Simulation summary

1. cubic Laves phase Zn2Hf: r2SCAN+rVV10 average volume per atom 15.9 A^3/atom [lab value: volume 16.34 Å³/atom (diffraction)]
2. PbCs2Cl6 (space group P-3m1, trigonal): HSE06 calculated minimum direct band gap 2.52 eV
3. AgYBaTe3 (space group Cmcm, orthorhombic): r2SCAN+rVV10 with independent particles and HSE06's gap, where absorption reaches 1 per μm (remark: by direct transitions alone, 0.42 eV above the indirect gap) E(α = 1 μm⁻¹) 1.78 eV
4. RbO3Br (space group R3m, rhombohedral): PET-OMAD-S (machine-learned potential) c44 12.75 GPa, ν_VRH 0.236, aggregate compressional wave velocity VP 2.986 km/s, transverse wave speed cT in a polycrystalline solid 1.755 km/s, Debye temperature ΘD from the average sound velocity 222.0 K
5. ZnPt2CaH (space group P4/mmm, tetragonal): r2SCAN signed distance to the hull of all other phases (positive above) 110 meV per atom, DOS(EF) 0.24 per eV per atom
6. antifluorite Mg2Sn (space group Fm-3m), at 0.5 GPa: PBEsol (remark: without LO-TO splitting) highest-frequency Γ mode without LO–TO splitting 220 1/cm [lab value: Mg2Sn (antifluorite, Fm-3m) at ambient pressure: highest zone-centre phonon 221 cm⁻¹ (ceramic, 300 K, Raman spectroscopy)]
7. ZrCu2SI4 (space group I4/m, tetragonal): r2SCAN, of the electrons alone, at long wavelengths refractive index anisotropy (Δn) 0.205, refraction index 2.947
8. AlGaAsSb (space group Pm), 1 + 1 superlattice: PET-OMAD-S (machine-learned potential) G_VRH 30.96 GPa, polycrystalline Young's modulus (Hill) 78.12 GPa
9. Mo3RbS3 (space group P63/m, hexagonal): r2SCAN transparency bandwidth above the lowest plasmon energy 1.26 eV, spectral bandwidth of optical hyperbolicity 0.49 eV, chroma C* 10, L* 66, a* value 0.00, CIE 1976 colour parameter b* -10
10. B2 RuSi: PBEsol cell length a 2.911 Å, crystallographic density Dx 8.698 g/cc, mean nearest-neighbor separation 2.521 Å, mean Ru–neighbor distance (8 nearest neighbors) 2.521 Å [lab value: a = 2.9 Å (α, CsCl type), density 8.5 g/cm³ (β, B2)]
11. Na2KP (space group Fm-3m, cubic): r2SCAN crystallographic density Dx 2.09 g/cc, signed distance to the hull of all other phases (positive above) 26 meV per atom, cohesive energy per atom 2.01 eV per atom
12. hcp Zn, +4.5% (11-20) biaxial strain, out-of-plane dimension fixed: LDA N(E) within ~0.2 eV of EF 0.237 states/eV per atom, mean Fermi velocity ⟨vF⟩ 13.08 10⁵ m/s, E_strain 35.21 meV per atom, ⟨σ∥⟩ (tension positive) 7.837 GPa
13. zircon-type HfSiO4: PBEsol average volume per atom 10.8 A^3/atom [lab value: volume 10.73 Å³/atom (diffraction)]
14. AgRa2O3 (space group C2/m): r2SCAN with independent particles and r2SCAN's gap ion-clamped dielectric constant within the independent-particle approximation (IPA) 11.24, polarization-dependent absorption edge shift 1.60 eV
15. Cu6Ca2NaGe6 (space group I4/mmm, tetragonal): PBEsol average volume per atom 16.9 A^3/atom
16. YRuP (space group Pnma): r2SCAN ħω_p (minimum over directions) 1.91 eV, maximum plasma frequency over all directions 2.40 eV, RMS Fermi velocity vF,rms 2.74 10⁵ m/s, resistivity–MFP product 30.2 10⁻¹⁶ Ω m², ρ0λ along the optimal transport axis 23.9 10⁻¹⁶ Ω m², highest ρλ among the transport axes 35.0 10⁻¹⁶ Ω m²
17. BAs grown in a hydrogen ambient (10^−1 bar, 1600 °C, anion share 1) with Mg at a doping level of 10^15.7 cm⁻³ and given a post-growth anneal at 1000 °C: VASP (PBEsol) log10 hole carrier concentration (cm-3) 17.63, acceptor binding energy 0.0849 eV, log₁₀(compensating charge density/cm⁻³) 14.92, solid solubility as log10(atoms/cm³) 13.33, dopant chemical potential relative to saturation 0.881 eV
18. AlGaAs2 (space group P-4m2, tetragonal): r2SCAN+rVV10 (remark: without LO-TO splitting) highest-frequency Γ mode without LO–TO splitting 396 1/cm
19. AlGa2Zr (space group Fm-3m, cubic), in the ZrCu2Al lattice: r2SCAN calculated energy band gap 0.00 eV
20. Ni2Ta5Ge (space group Fmmm, orthorhombic), non-spin-polarized: r2SCAN crystallographic density Dx 14.51 g/cc, cohesive energy per atom 6.87 eV per atom, DOS(EF) 0.83 per eV per atom
21. V2TaFeO8 (space group Cm, monoclinic): r2SCAN+U E_f -2.50 eV per atom
22. YNi4P2 (space group P42/mnm): r2SCAN+rVV10 maximum plasma frequency 3.11 eV, plasma frequency anisotropy ωp,max/ωp,mid 1.3
23. Cu2ZnGeO4 (space group Pmn21): r2SCAN+rVV10 E_f -1.20 eV per atom
24. Ga2TeSe (space group R3m, rhombohedral): r2SCAN+D3(BJ) calculated energy band gap 0.66 eV [lab value: GaTe0.5Se0.5 (alloy, monoclinic, C2/m): band gap 1.8 eV (nanostructure, photoluminescence)]
25. OsO2 (space group C2/m, monoclinic): PBEsol average volume per atom 10.4 A^3/atom [lab value: OsO2 (P42/mnm): volume 10.75 Å³/atom (diffraction)]
26. PbGaSrH (space group P3m1, trigonal): r2SCAN crystallographic density Dx 6.61 g/cc, signed distance to the hull of all other phases (positive above) 41 meV per atom, cohesive energy per atom 2.93 eV per atom, DOS(EF) 0.002 per eV per atom
27. Al2CuPt (space group P2/m, monoclinic): PBEsol transverse wave speed cT in a polycrystalline solid 2.562 km/s, Debye temperature ΘD from the average sound velocity 355.5 K
28. AlBAs2 (space group R3m, rhombohedral), -2.25% (0001) biaxial strain, out-of-plane dimension fixed: PBE calculated energy band gap 0.24 eV
29. TiHf2C2N (space group P-3m1, trigonal): PBE average volume per atom 11.6 A^3/atom
30. RuCuAg2 (space group P3m1, trigonal): PET-OMat-S (machine-learned potential) lowest zone-center optical phonon frequency (negative if imaginary) 51.37 1/cm
31. Y3O4Br (space group Cmcm, orthorhombic): r2SCAN magnetization M 0.00 μ_B/atom
32. MnKHO (space group Cmce, orthorhombic): r2SCAN+rVV10 maximum local magnetic moment 3.33 μ_B, magnetization 0.00 T, energy change from FM to the most stable non-FM ordering -270 meV per magnetic atom